First-principles data

CsCuInP₆O₁₈ in #2
functional: r²SCAN shifted to the HSE06 gap
static refractive index n(0): 1.52
clamped-ion dielectric permittivity ε(∞): 2.31
refractive index at a wavelength of 589 nm: 1.53
birefringence in the long-wavelength limit: 0.033
birefringence at a wavelength of 589 nm: 0.035
Abbe number Vd: 89

Na₃HoI₆ in #5
functional: r²SCAN+rVV10 shifted to the HSE06 gap
static refractive index n(0): 1.93
clamped-ion dielectric permittivity ε(∞): 3.71
refractive index at a wavelength of 589 nm: 1.99
birefringence in the long-wavelength limit: 0.006
birefringence at a wavelength of 589 nm: 0.007
Abbe number Vd: 21

Ca8Sb4H2O in I4/mmm
functional: r²SCAN shifted to the HSE06 gap
static refractive index n(0): 2.81
clamped-ion dielectric permittivity ε(∞): 7.88
refractive index at a wavelength of 589 nm: 3.38
birefringence in the long-wavelength limit: 0.046
birefringence at a wavelength of 589 nm: 0.128
direct absorption edge (α = 1 μm⁻¹): 1.87 eV

Pb2CrO4(TeO3) in P21/c
functional: r²SCAN shifted to the HSE06 gap
static refractive index n(0): 2.20
clamped-ion dielectric permittivity ε(∞): 4.84
refractive index at a wavelength of 589 nm: 2.30
birefringence in the long-wavelength limit: 0.048
birefringence at a wavelength of 589 nm: 0.044
Abbe number Vd: 14

Ca₂Fe₂O₅ in #69
functional: r²SCAN+U shifted to the HSE06 gap
static refractive index n(0): 2.02
clamped-ion dielectric permittivity ε(∞): 4.09
refractive index at a wavelength of 589 nm: 2.09
birefringence in the long-wavelength limit: 0.080
birefringence at a wavelength of 589 nm: 0.093
Abbe number Vd: 19

PbTiO₃ in #12
functional: r²SCAN+rVV10 shifted to the HSE06 gap
static refractive index n(0): 2.42
clamped-ion dielectric permittivity ε(∞): 5.86
refractive index at a wavelength of 589 nm: 2.54
birefringence in the long-wavelength limit: 0.207
birefringence at a wavelength of 589 nm: 0.261
Abbe number Vd: 16
experiment: PbTiO3 (P4mm): refractive index 2.668 (ceramic, at 633 nm, 300 K, ellipsometry), electronic permittivity 7 (300 K)

LiCoAlF₆ in #102
functional: r²SCAN+U shifted to the HSE06 gap
static refractive index n(0): 1.44
clamped-ion dielectric permittivity ε(∞): 2.08
refractive index at a wavelength of 589 nm: 1.45
birefringence in the long-wavelength limit: 0.018
birefringence at a wavelength of 589 nm: 0.018
Abbe number Vd: 100

Np₂OCl₈ in #71
functional: r²SCAN+rVV10 shifted to the HSE06 gap
static refractive index n(0): 1.85
clamped-ion dielectric permittivity ε(∞): 3.43
refractive index at a wavelength of 589 nm: 1.92
birefringence in the long-wavelength limit: 0.191
birefringence at a wavelength of 589 nm: 0.222
Abbe number Vd: 15

Na3WO3F3 in R3
functional: r²SCAN shifted to the HSE06 gap
static refractive index n(0): 1.64
clamped-ion dielectric permittivity ε(∞): 2.68
refractive index at a wavelength of 589 nm: 1.66
birefringence in the long-wavelength limit: 0.142
birefringence at a wavelength of 589 nm: 0.155
Abbe number Vd: 40

Li₂Pb₃Br₈ in #12
functional: r²SCAN+rVV10 shifted to the HSE06 gap
static refractive index n(0): 2.05
clamped-ion dielectric permittivity ε(∞): 4.22
refractive index at a wavelength of 589 nm: 2.14
birefringence in the long-wavelength limit: 0.035
birefringence at a wavelength of 589 nm: 0.039
Abbe number Vd: 17

K2BaCd2O4 in C2/m
functional: r²SCAN shifted to the HSE06 gap
static refractive index n(0): 1.86
clamped-ion dielectric permittivity ε(∞): 3.47
refractive index at a wavelength of 589 nm: 1.93
birefringence in the long-wavelength limit: 0.189
birefringence at a wavelength of 589 nm: 0.220
Abbe number Vd: 14

pyrochlore Hg₂Mn₂SF₆
functional: r²SCAN+U shifted to the HSE06 gap
static refractive index n(0): 1.86
clamped-ion dielectric permittivity ε(∞): 3.44
refractive index at a wavelength of 589 nm: 1.91
direct absorption edge (α = 1 μm⁻¹): 3.19 eV
computed blueshift of the absorption onset from the bandgap: 1.97 eV
direct absorption edge (α = 10 μm⁻¹): 5.05 eV